{"formula": "RbSrNb2O6", "sg": "P4/mmm, no. 123", "xc": "r²SCAN+rVV10", "mean atomic volume [Å3/atom]": 13.1}
{"formula": "CuC10N2H8Cl4", "sg": "P-1, no. 2", "xc": "r²SCAN+rVV10", "mean atomic volume [Å3/atom]": 12.3, "lab value": "volume = 13.16 Å³/atom (150 K, diffraction)"}
{"formula": "V", "sg": "Pm-3n", "xc": "r2SCAN", "mean atomic volume [Å3/atom]": 13.6, "lab value": "V (Im-3m): volume = 13.83 Å³/atom (diffraction)"}
{"formula": "NiAuTe", "sg": "P4/nmm, no. 129", "xc": "r²SCAN+rVV10", "mean atomic volume [Å3/atom]": 18.2}
{"formula": "NaCuHgHfSSe3", "sg": "P1", "xc": "r2SCAN", "mean atomic volume [Å3/atom]": 26.3}
{"formula": "InAlMo2O8", "sg": "P-3m1", "xc": "r2SCAN", "mean atomic volume [Å3/atom]": 16.2}
{"formula": "YNb2Al4", "sg": "I4/mmm, no. 139", "xc": "PBEsol", "mean atomic volume [Å3/atom]": 18.2}
{"formula": "Mg3RhCu", "sg": "Cmcm, no. 63", "xc": "r2SCAN", "mean atomic volume [Å3/atom]": 16.2}
{"formula": "Ni2Si3", "sg": "P-3m1, no. 164", "xc": "r2SCAN", "mean atomic volume [Å3/atom]": 12.4}
{"formula": "La5P4Se", "sg": "Immm, no. 71", "xc": "r²SCAN+rVV10", "mean atomic volume [Å3/atom]": 27.7}
{"formula": "NbV2Sb", "sg": "Ama2", "xc": "PBEsol", "mean atomic volume [Å3/atom]": 15.7}
{"formula": "RbPb2NpBr8", "sg": "P2/m, no. 10", "xc": "r²SCAN+rVV10", "mean atomic volume [Å3/atom]": 37.6}
{"formula": "MgCd2Zn3S6", "sg": "P3m1, no. 156", "case": "-1% (11-20) biaxial strain", "xc": "HSE06", "mean atomic volume [Å3/atom]": 21.9}
{"formula": "Sr3Co4Sn4", "sg": "I-43m", "xc": "r2SCAN", "mean atomic volume [Å3/atom]": 23.2}
{"formula": "Zr2MoRu", "sg": "P4/mmm", "xc": "r2SCAN", "mean atomic volume [Å3/atom]": 17.9}
{"formula": "Mn3O5", "sg": "P-1, no. 2", "xc": "r²SCAN+U", "mean atomic volume [Å3/atom]": 10.3}
{"formula": "AgAsO3", "sg": "P6_322, no. 182", "xc": "r2SCAN", "mean atomic volume [Å3/atom]": 11.9, "lab value": "AgAsO3 (Pca21): volume = 13.57 Å³/atom (diffraction)"}
{"formula": "Ni2Pd2SbAs", "sg": "P4mm, no. 99", "xc": "r2SCAN", "mean atomic volume [Å3/atom]": 15.2}
{"formula": "MoNCl", "sg": "P2_1/m, no. 11", "xc": "r2SCAN", "mean atomic volume [Å3/atom]": 16.6}
{"formula": "TaW3S5Te3", "sg": "P3m1, no. 156", "case": "-2.25% (0001) biaxial strain", "xc": "rev-vdW-DF2", "mean atomic volume [Å3/atom]": 20.1}
{"formula": "Zr2TiSn2Se10", "sg": "P3m1", "xc": "r²SCAN+D3(BJ)", "mean atomic volume [Å3/atom]": 25.1}
{"formula": "SrMgIn2Ga", "sg": "I-4m2, no. 119", "xc": "r2SCAN", "mean atomic volume [Å3/atom]": 26.2}
{"formula": "Co5RhAl6", "sg": "Cmmm, no. 65", "xc": "r2SCAN", "mean atomic volume [Å3/atom]": 11.8}
{"formula": "Ba2Pd6GaSn", "sg": "C2/m, no. 12", "xc": "r2SCAN", "mean atomic volume [Å3/atom]": 22.9}